We ran optB88-vdW on TaV in Pm-3m and found that its D(E) averaged from about 0.4 eV below to about 0.4 eV above E_F is 1.534 states/eV per atom.
We ran r²SCAN+rVV10 on hexagonal ZrBrCl in P-6m2, No. 187 (temperature: 300) and found that its κ_lat along the highest-conductivity axis (T = 300 K, r2SCAN+rVV10) is 26.5 W m⁻¹ K⁻¹, its minimum over directions of the lattice thermal conductivity κ_l at 300 K from r2SCAN Boltzmann transport is 1.00 W m⁻¹ K⁻¹, its κ_L,max/κ_L,min (r2SCAN+vdW, 300 K) is 26.5, its Tr(κ_L)/3 of the isotopically pure material at 300 K (BTE, r2SCAN functional) is 19.04 W m⁻¹ K⁻¹, its r2SCAN+vdW average phonon linewidth-to-frequency ratio at 300 K is 0.5 % and its fraction of the phonon thermal conductivity carried by interband tunneling at 300 K (r2SCAN BTE) is 0.0 %.
We ran DFT-r2SCAN on rhombohedral Y2B in R-3m, No. 166 (remark: doubtful) and found that its direction-averaged ρλ is 16.52 10⁻¹⁶ Ω m².
When MgZnO2 in R3m (+2.25% uniaxial strain along [11-20]) is calculated with PBE+D3, the calculated bandgap energy is 1.49 eV. In experiments on Mg0.5Zn0.5O (alloy), the band gap is 4.5 eV (film).
When inverse perovskite Sc3InC is calculated with DFT-PBEsol (remark: doubtful: the average over energy may be far from the value at the Fermi level itself, and can even change the other way), the D(E) averaged from about 0.4 eV below to about 0.4 eV above E_F is 0.334 states/eV per atom.
When BaSbS3 in P21/c (gap: G0W0, wavelength: 589, thickness: 500) is calculated with an independent-particle absorption spectrum (r²SCAN, shifted to G0W0's gap), the calculated absorption onset relative to the band gap is 0.07 eV, the index of refraction at 589 nm is 2.33 and the birefringence at 589 nm is 0.069.
When Zr2N in I41/amd is calculated with phonons alone in r²SCAN, at 300 K, the 300 K mean free path of conduction electrons is 5.0 nm.
We ran DFT-r2SCAN on orthorhombic VWC in Pmn21, No. 31 and found that its longitudinal sound speed in the polycrystalline material is 6.648 km/s, its polycrystalline transverse sound velocity is 3.726 km/s and its elastic-constant Debye temperature T_D is 545.5 K.
We ran PET-OMAD-S (machine-learned potential) on monoclinic MgCdTe2 in Cm, No. 8 and found that its polycrystalline transverse sound velocity is 1.573 km/s and its elastic-constant Debye temperature T_D is 162.9 K.
We ran DFT-r2SCAN on RbTl4Br5 in C2/m and found that its mean atomic volume is 38.1 Å³ per atom.
We ran DFT (LDA) on half-Heusler DyPtBi and found that its largest local spin magnetic moment μ_spin is 4.739 Bohr magnetons.
We ran DFT-PBEsol on InAl2As3 in I-4m2 (on the lattice of GaAl2As3) and found that its calculated direct band gap is 1.370 eV.
We ran DFT-PBEsol on CsCl-type LiAg in Pm-3m (+2% biaxial strain in the (110) plane, other dimensions held) and found that its lowest zone-center optical phonon frequency (negative if imaginary) is 309.9 cm⁻¹.
When trigonal BiAl2Te2 in P-3m1, No. 164 is calculated with r²SCAN+D4, the mass density is 5.18 g/cm3.
We ran DFT (LDA) on cubic RuNiAl2 in Fm-3m, No. 225 and found that its heat of formation is -0.68 eV/atom.
We ran DFT-r2SCAN on MgZn7S6Se2 in P3m1 (+3% biaxial strain in the (0001) plane) and found that its hole conductivity effective mass (directional harmonic mean) is 0.477 m_e, its energy relative to the unstrained structure is 15.70 meV/atom and its average in-plane stress (tensile positive) is 3.983 GPa.
When trigonal GaAlP2 in P3m1, No. 156 is calculated with DFT-PBEsol, the lowest zone-center optical phonon frequency (negative if imaginary) is 85.69 cm⁻¹, the directionally averaged lattice thermal conductivity κ_L at 300 K is 49.08 W m⁻¹ K⁻¹, the phonon thermal conductivity perpendicular to the c-axis at 300 K is 52.81 W m⁻¹ K⁻¹, the κ_L,c(300 K) is 41.61 W m⁻¹ K⁻¹ and the isotopically pure lattice thermal conductivity κ_pure at 300 K, averaged over x, y and z is 50.17 W m⁻¹ K⁻¹.
When hexagonal MgMn4Se5 in P63/mmc, No. 194 is calculated with r²SCAN+rVV10, the mass density is 5.38 g/cm3, the energy relative to competing phases is 12 meV/atom and the E_coh is 3.94 eV/atom.
When rutile ruthenia (-0.5% uniaxial strain parallel to [001]) is calculated with GFN1-xTB (tight binding), the mean atomic volume is 10.5 Å³ per atom. In experiments on unstrained RuO2 (P42/mnm), the volume is 10.45 Å³/atom (diffraction).
When hexagonal BaCd5 in P6/mmm, No. 191 is calculated with DFT-PBEsol, the calculated bandgap energy is 0.00 eV.
When trigonal Li5Al6H4 in P-3m1, No. 164 (wavelength: 633, thickness: 10) is calculated with r²SCAN+rVV10, for the best-conducting or the mean polarisation, the lowest plasmon resonance energy (max-conductivity or avg. polarization) is 15.23 eV.
We ran r²SCAN+U on orthorhombic V2TcO7 in Cmmm, No. 65 and found that its mass density is 3.54 g/cm3 and its energy relative to competing phases is -2 meV/atom.
When a neutral lattice vacancy in simple cubic germanium (vs. pure elements, 32 atoms/cell) is calculated with DFT-PBE, the defect formation energy is 0.57 eV. As measured, Ge (Fd-3m) has a vacancy formation energy of 192.9 kJ/mol.
When rhombohedral LiSbTi2S6 in R3, No. 146 is calculated with DFT-PBE (remark: doubtful), the hole conductivity effective mass (directional harmonic mean) is 1.405 m_e.
We ran LDA (VWN) on C49 titanium disilicide in Cmcm, No. 63 and found that its D(E) averaged from about 0.2 eV below to about 0.2 eV above E_F is 0.265 states/eV per atom.
When cubic MoV2 in Fd-3m, No. 227 is calculated with DFT-PBEsol, the bulk modulus is 229 GPa.
When rhombohedral K4ZnP2 in R-3m, No. 166 is calculated with DFT-PBEsol, the Voigt–Reuss–Hill shear modulus is 8.94 GPa, the E_VRH is 23.08 GPa, the single-crystal elastic constant C11 is 33.35 GPa, the single-crystal elastic constant C12 is 11.04 GPa, the single-crystal elastic constant C13 is 8.06 GPa and the single-crystal elastic constant C33 is 45.58 GPa.
We ran AMSET (r²SCAN's bands fitted to HSE06's, with spin-orbit coupling) on zinc-blende gallium mononitride (temperature: 300, bands: hse06, carriers: electrons, doping: 19) and found that its μ_n at 300 K from AMSET is 1712 cm²/Vs, its AMSET electron mobility along the second-best axis at 300 K is 1712 cm²/Vs, its ratio of POP to total scattering rate for electrons in the pristine crystal at T = 300 K is 84 %, its inverse electron lifetime due to polar phonons in the impurity-free crystal at 300 K is 4.3 per ps, its μ_e (n = 10¹⁹ cm⁻³, 300 K, AMSET) is 336 cm²/Vs and its electrical conductivity at an electron concentration of 10¹⁹ cm⁻³ and 300 K (AMSET) is 538 S/cm. In experiments on GaN (F-43m), the electron mobility is 760 cm²/(V s) (β, 300 K).
When cubic Ru2CuAl in Fm-3m, No. 225 is calculated with DFT-PBEsol (remark: without LO-TO splitting), the highest-frequency Γ mode without LO–TO splitting is 339 cm⁻¹.
We ran DFT-PBEsol on HfNi4P2 in P42/mnm and found that its mass density is 9.57 g/cm3 and its DOS at E_F is 0.81 per eV per atom.
When tetragonal GaBP2 in P-4m2, No. 115 is calculated with PET-OMAD-S (machine-learned potential), the Voigt–Reuss–Hill shear modulus is 70.62 GPa, the E_VRH is 175.8 GPa, the frequency of the highest optical mode at Γ in the computed cell is 662.1 cm⁻¹, the Poisson's ratio (Hill) is 0.244, the longitudinal sound speed in the polycrystalline material is 7.377 km/s and the polycrystalline transverse sound velocity is 4.290 km/s.
When sphalerite zinc monoselenide (+2% uniaxial strain parallel to [001]) is calculated with WC, the calculated direct band gap is 1.134 eV. Experiment gives unstrained ZnSe (F-43m) a band gap of 2.58 eV (298 K, direct).